Sb2S3 (Pmn21)
functional: HSE06+D3(BJ)
average volume per atom: 27.0 A^3/atom
experiment: Sb2S3 (Pnma): volume 24.30 Å³/atom (diffraction)

As1 Ca1 Li1 (P6$_3$/mmc)
functional: PET-OMat-S (machine-learned potential)
bulk modulus B$_0$: 45 GPa